According to r2SCAN+U, triclinic Cu₂TiV₃(PO₄)₆ (P1, triclinic) has a N_3d(EF) of Cu in states/(eV·Cu atom) of 1.51, a N_3d(EF) of Ti in states/(eV·Ti atom) of 0.028, a N_3d(EF) of V in states/(eV·V atom) of 0.68, a N_3p(EF) of P in states/(eV·P atom) of 0.012 and a N_2p(EF) of O in states/(eV·O atom) of 0.046.

According to r²SCAN, orthorhombic Mg₂Zn₅Ga₄ (Immm, orthorhombic) (remark: elastically unstable) has an elastic constant C44 of 25.1 GPa, an elastic constant C55 of -11.1 GPa and an elastic constant C66 of 31.0 GPa.

According to HSE03, a (100)-oriented slab of Nb₄SiBi₂ (about 10 Å thick (on the ordered crystal's own axes), with Ti for the outermost Nb) has a work function Φ of 4.31 eV.

At the r2SCAN+rVV10 level, trigonal HgPt₂S₃ (P3̄m1, trigonal) shows a magnetization M of 0.00 μ_B/atom.

According to r²SCAN, tetragonal ZrRhIrGa (I4̄m2, tetragonal) has a lightness in the CIE L*a*b* color space of 75, a CIELAB a* (+ red, − green) of -1, a b* (CIELAB color) of -1 and a colour coordinate C* (CIELAB) of 1.

At the HSE06 level, trigonal PdNiAgIn₂ (P3m1, trigonal) (at 8 GPa) shows an electronic density of states near the Fermi level (within about 0.2 eV) of 0.404 states/eV per atom.

At the r2SCAN+rVV10 level, ScPd₃(111) (Pm3̄m) grown on MgB₉N(0001) (R3̄m) shows a shortest film–substrate distance of 2.25 Å and an interface dipole of 0.444 eV.

At the r2SCAN with spin–orbit coupling level, monoclinic YFeC₂ (Cc, monoclinic) shows a Fe orbital magnetic moment (spin quantization axis along b) of 0.029 μ_B.

According to r²SCAN, hexagonal CeNiP (P6₃/mmc, hexagonal) has an average Bader volume per Ce atom of 19.4 Å³, an average Bader volume per Ni atom of 14.7 Å³ and an average Bader volume per P atom of 19.8 Å³.

According to r2SCAN shifted to the HSE06 gap, monoclinic LiTl₃Te₂S₆ (C2/m, monoclinic) has a theoretical absorption onset relative to the band gap of 0.32 eV, an absorption threshold for vertical transitions at α = 10 μm⁻¹ of 1.44 eV, a linear absorption coefficient (direct transitions, 589 nm) of 36 per μm and an ideal solar cell efficiency η (thickness L = 0.5 μm, direct absorption) of 16.4 %.

At the r2SCAN with spin–orbit coupling level, MgCdTe2 (P3m1) shows a r2SCAN+SOC band gap of 1.29 eV.

According to r2SCAN+rVV10, cubic La₃Pd₃Te₄ (I4̄3d, cubic) has an average Bader volume per La atom of 22.0 Å³, an average Bader volume per Pd atom of 20.6 Å³ and an average Bader volume per Te atom of 31.2 Å³.

At the r²SCAN level, the 99Ru Mössbauer spectrum of YbRuRhGe2 (I-4m2) shows a Ru Mössbauer isomer shift with respect to ruthenium metal of -0.48 mm/s, a Ru quadrupole interaction eQV_zz of 0.09 mm/s, a principal component of the electric field gradient at the ruthenium site of 1.12 ×10²¹ V/m² and a (Vxx − Vyy)/Vzz at the Ru site of 0.00.

At the RPBE level, a tetragonal Fe₂Co(110) slab (I4/mmm, tetragonal) (slab: large) shows a RPBE-calculated nitrogen adsorption energy ΔE_N* of -0.63 eV.

At the r²SCAN level, monoclinic Ti₆Ru₆OsAl (C2/m, monoclinic) shows an average vacancy-set energy of 3.31 eV.

At the HSE06 level, mullite-type Bi₂Ga₄O₉ shows a theoretical smallest direct band-gap energy Eg,dir of 4.22 eV and a theoretical band gap in the presence of spin-orbit coupling of 4.04 eV. As measured, it has a band gap of 2.75 eV (powder).

At the r2SCAN with spin–orbit coupling level, orthorhombic CsH₃ (Cmcm, orthorhombic) shows a spin-orbit-induced spin splitting in the valence band of 0.00 meV, an α (VB spin splitting) of 0.00 eV Å, a SOC-induced conduction-band spin splitting of 0.00 meV and a spin-splitting coefficient α for conduction electrons of 0.00 eV Å.

According to r2SCAN with HSE06 band edges, Siᵢ in B-Ta₂O₅ (C2/c, monoclinic) (remark: further charges may be stable) has a no. of unpaired electrons for defect charge +4 of 0.00 and a no. of unpaired electrons for defect charge +3 of 1.

According to r2SCAN+rVV10, monoclinic LiCaBrCl₂ (P2₁/m, monoclinic) has an electron effective mass along an axis tilted 2 degrees from [101] of 1.4 m_e, an electron effective mass along the b axis of 1.5 m_e and an electron effective mass along an axis tilted 2 degrees from [101̄] of 2.2 m_e.

According to r²SCAN, tetragonal CaRh₄Ge₂ (P4₂/mnm, tetragonal) has a mean imaginary part of the interband dielectric function from 800 to 2500 nm of 39.

According to r²SCAN, monoclinic MoAl₄ (Cm, monoclinic) has a centroid of the Mo-projected phonon DOS of 204 cm^-1 and a centroid of the Al-projected phonon DOS of 264 cm^-1.

At the r²SCAN level, trigonal LiCaMgAsTe (P3m1, trigonal) shows a volumetric mass density of 3.68 g/cm^3, an energy above the convex hull of competing phases of 30 meV atom⁻¹ and an atomization energy per atom of 3.38 eV/atom.

At the r2SCAN+U shifted to the HSE06 gap level, monoclinic LiUF₄ (C2/c, monoclinic) shows a zero-frequency electronic refractive index of 1.60, a clamped-ion dielectric permittivity ε(∞) of 2.57, a refractive index n (λ = 589 nm) of 1.63, an optical anisotropy Δn in the long-wavelength limit of 0.051, a birefringence value (Δn) at λ = 589 nm of 0.072 and a V-number of 20.

At the HSE06 level, orthorhombic SiNCl (Pca2₁, orthorhombic) shows a theoretical band gap Eg of 7.00 eV.

At the GW (G0W0@r2SCAN) level, spinel CdMn₂O₄ shows a theoretical band gap Eg of 2.33 eV.

According to r2SCAN+rVV10, monoclinic Ba₂CaYTe₄ (P2/m, monoclinic) has a nearest-neighbour Y–Te distance of 3.13 Å, a nearest-neighbour Ca–Te distance of 3.18 Å and a nearest-neighbour Ba–Te distance of 3.42 Å.

According to MS2, orthorhombic YPtCu (Pnma, orthorhombic) has a heat of formation of -0.77 eV/atom.

According to r²SCAN, orthorhombic PuPd₂PH (Cmcm, orthorhombic) has a DOS at EF with SOC of 0.56 per eV per atom.

At the r²SCAN level, tetragonal PbZrO₄ (I4₁md, tetragonal) shows an average Bader volume per Pb atom of 13.8 Å³, an average Bader volume per Zr atom of 10.2 Å³ and an average Bader volume per O atom of 14.2 Å³.

At the WC level, V_P[0] (site 2 of 6) in monoclinic In₃GaAl₂P₆ (Pm, monoclinic) (24-atom cell) (remark: doubtful) shows a total spin moment ms of the cell of 0.354 μ_B and a maximum atom-resolved spin moment of 0.072 μ_B.

At the r²SCAN level, lawrencite (FeCl₂) (R3̄m, rhombohedral) shows a theoretical band gap Eg of 0.81 eV.

At the r²SCAN level, hexagonal La₃Mg₃Pt₂Cu (P6̄2m, hexagonal) shows an absorption cross section per particle volume (C_abs/V) for a small sphere immersed in water, 400 to 700 nm of 25 μm²/μm³ and an absorption cross section per particle volume (C_abs/V) for a small sphere immersed in water, 700 to 1350 nm of 5.1 μm²/μm³.